crystal, space group, case, functional, remark, result, measured
rhombohedral molybdenum trifluoride, R-3c, -, r2SCAN+U, -, energy above hull (E_hull) 0.0 meV per atom; density 4.48 g/cm³, "density 4.64 g/cm³ (hexagonal, 298 K)"
tetragonal Zn4Sb2Te3, I41/amd, -, r2SCAN+rVV10, -, ΔH_f -0.36 eV atom⁻¹, -
YSO, Cmce, "(110) surface, 7.7 Å film", r²SCAN, -, surface formation energy 1.17 J/m^2, -
monoclinic Ga5Pd2Mg4, P2/m, -, r²SCAN, -, ε_2 at 3 eV excluding the intraband (Drude) term 9.3; ε_2 at 5 eV excluding the intraband (Drude) term 3.7, -
film of Ru5Si3(100) [Pbam] on ZrO2(001) [P42/nmc], -, -, r2SCAN+rVV10, -, minimum distance across the interface d_min 1.71 angstrom; interfacial dipole energy -0.06 eV, -
Mg2AgIn, P4/mmm, -, r²SCAN, -, ΔH_f -0.16 eV atom⁻¹, -
monoclinic CrCd2Rb3Cl9, C2/m, -, r2SCAN+U+rVV10, -, energy above hull (E_hull) 21 meV per atom; density 3.52 g/cm³, -
monoclinic UCrSr2O6, P21/c, -, r2SCAN+U shifted to the HSE06 gap, -, "b-axis refractive index at 589 nm 2.11; principal refractive index at 589 nm (axis inclined 7° to c) 2.11; n (λ = 589 nm, E nearly ⊥ bc) 2.12", -
monoclinic SnSi2O6, C2/c, phosphorus in an interstitial position, "r2SCAN, against HSE06's band edges", -, donor level below the CBM 1.75 eV; defect acceptor level above the valence band edge 4.39 eV; distance of the deepest charge transition level from the closer band edge 2.50 eV, -
triclinic GeAt4O12, P-1, "nickel-for-astatine substitution, crystallographic site 2i, (x, y, z) = (0.01, 0.72, 0.33)", r2SCAN with HSE06 band edges, -, ZPL energy for hole capture by the -3 charge state 1.93 eV; Franck-Condon shift d_FC for capture of a hole by a center of charge -3 0.83 eV; mean phonon energy E_ph for capture of a hole by the -3 charge state 36 meV; crossing-point barrier for nonradiative multiphonon hole capture by the center in charge state -3 0.36 eV; emission peak energy for radiative hole capture in charge state -3 1.09 eV; full width at half maximum of the emission band at room temperature for hole capture at charge -3 0.53 eV, -
Ca2Cu3O5, Immm, -, r2SCAN and HSE06, has imaginary modes, optical permittivity ε_opt 4.99; refractive index 2.23; linear birefringence 0.370; optical reflectivity at photon energies below E_g 0.146; electronic polarizability α_e 15.3 Å³ per formula unit; frequency of the highest polar LO mode 709 cm⁻¹, -
wurtz-stannite MgCu2SiS4, -, -, r²SCAN, -, density 3.43 g/cm³; E_hull (compound itself excluded from the hull) 2 meV per atom; E_coh 4.09 eV atom⁻¹, "density 3.392 g/cm³ (orthorhombic, from X-ray cell)"
orthorhombic ordered Zr1.5Ti0.5Bi, Immm, -, r²SCAN, -, ρλ along the worst axis 37.4 ×10⁻¹⁶ Ω m², -
Na2YbMoO4(PO4), Ibca, -, r²SCAN, -, mean Bader charge on sodium atoms 0.91 e; mean Bader charge on ytterbium atoms 2.25 e; mean Bader charge on molybdenum atoms 2.71 e; mean Bader charge on phosphorus atoms 3.88 e; mean Bader charge on oxygen atoms -1.33 e, -
Cu2MgGeSe4, I-42m, -, r²SCAN, -, modulus of elasticity in shear 25.0 GPa; Young's modulus 66.3 GPa; Poisson's ratio (μ) 0.33; density 4.96 g/cm³; modulus of hydrostatic compression 63.1 GPa; elastic anisotropy (universal index) 0.89, -
rhombohedral Ga5PN3Sb, R3m, -, PET-OMAD-S (machine-learned potential), -, lowest ω_opt(Γ) (< 0 if imaginary) 28.70 cm⁻¹, -
cubic NiMoZr4, F-43m, -, r²SCAN, -, small-sphere absorption in water over the 400–700 nm range 12 μm²/μm³; small-sphere absorption in water over the 700–1350 nm range 4.4 μm²/μm³, -
orthorhombic ScY3, Cmcm, -, r²SCAN, -, interstitial electron count per f.u. 0.19, -
tetragonal CrLiKO4, I-4, +1% (001) biaxial strain, vdW-DF-C09, -, computed VBM–CBM gap 3.26 eV, -
monoclinic zinc metavanadate, C2, "(100)-plane biaxial strain: +1.5%, cell clamped out of plane", HSE06, -, computed VBM–CBM gap 4.08 eV, "unstrained ZnV2O6 (C2/m): band gap 2.09 eV (powder, diffuse reflectance)"
monoclinic PaPb2Li3Se6, C2/m, -, r2SCAN+rVV10, -, hole band mass in a direction inclined at 9° to [100] 0.23 m0; b-axis hole effective mass 0.78 m0; hole effective mass at 9° from the c* axis 1.3 m0, -
monoclinic NbCr3Ag2S8, P2/m, -, r2SCAN shifted to the HSE06 gap, -, RI at 589 nm (vibration direction 6° from a) 3.20; b-axis refractive index at 589 nm 3.40; index of refraction at 589 nm almost perpendicular to the ab-plane 3.42, -
monoclinic HfCaNa2S4, P2/m, -, r2SCAN + spin-orbit coupling, -, VB spin splitting 0.00 meV; coefficient α of the SOC-induced valence-band spin splitting 0.00 eV Å; CB spin splitting 0.00 meV; SOC-induced spin-splitting parameter α (conduction band) 0.00 eV Å, -
hexagonal copper thiocyanate, P63mc, -, r²SCAN, signs depend on the cell's orientation, ionic contribution to the electro-optic coefficient r33 -0.91 pm/V; ionic contribution to the electro-optic coefficient r13 0.29 pm/V; ionic contribution to the electro-optic coefficient r51 -0.15 pm/V, -